First-principles data

[GGA-PBEsol] ZrCu2Ga (space group P4/mmm): incompressibility = 130 GPa
[r2SCAN meta-GGA] Na2AuSn3 (space group P63/mmc): incompressibility = 42 GPa
[r2SCAN meta-GGA] Ta2Ni7 (space group C2/m): incompressibility = 250 GPa
[r2SCAN meta-GGA] SnMgLa₂O₆ (space group No. 14): incompressibility = 148 GPa
[r2SCAN+rVV10] ordered SnAs₀.₂₅P₀.₇₅ (space group No. 147): incompressibility = 28 GPa
[r2SCAN meta-GGA] Sc4Ni2RhIn (space group R-3m): incompressibility = 107 GPa
[r2SCAN meta-GGA] Ca5Ag2Bi (space group I4/mcm): incompressibility = 32 GPa
[r2SCAN meta-GGA] AlIr₂Ta₂Sb (space group No. 122): incompressibility = 199 GPa
[r2SCAN meta-GGA] TaHf₁₅C₈N₈ (space group No. 1): incompressibility = 267 GPa
[r2SCAN meta-GGA] YbRhIn5 (space group P4/mmm): incompressibility = 72 GPa
[r2SCAN meta-GGA] MnCr₃ (space group No. 123): incompressibility = 61 GPa
[r2SCAN meta-GGA] Ga₆V₁₀C (space group No. 162): incompressibility = 161 GPa
[PET-MAD-S 1.6 (machine-learned potential)] AlIn₂ScN₄ (space group No. 65): incompressibility = 213 GPa
[r2SCAN+U+rVV10] MnZnCl₄ (space group No. 166): incompressibility = 26 GPa
[rVV10] Tl2Pb2S3 (space group C2/m): incompressibility = 28 GPa
[MACE-MPA-0 (machine-learned potential)] AuSrBaSb (space group No. 216): incompressibility = 27 GPa
[r2SCAN meta-GGA] Ni₃Fe₂Mn₅ (space group No. 123) (remark: doubtful: it relaxed to a cell whose proportions differ from the given one's by over 8%): incompressibility = 140 GPa
[EAM (force field)] Cu₂Ni₃Co₃ (space group No. 31), SL with (m, n) = (2, 2): incompressibility = 161 GPa
[r2SCAN meta-GGA] CaPbAs₂O₈ (space group No. 119): incompressibility = 108 GPa
[r2SCAN+rVV10] Bi2ZnB2O7 (space group Pba2): incompressibility = 111 GPa
[r2SCAN+rVV10] spinel Al₂CdS₄: incompressibility = 91 GPa [lab value: Al2CdS4 (I-4): bulk modulus = 41.2 GPa (powder, 300 K, synchrotron X-ray diffraction in a diamond anvil cell)]
[PET-OMat-S (machine-learned potential)] FeWP2 (space group P63/mmc): incompressibility = 182 GPa
[r2SCAN meta-GGA] In₂TaTi₅ (space group No. 139): incompressibility = 112 GPa
[r2SCAN meta-GGA] CuPtFe (space group No. 11): incompressibility = 187 GPa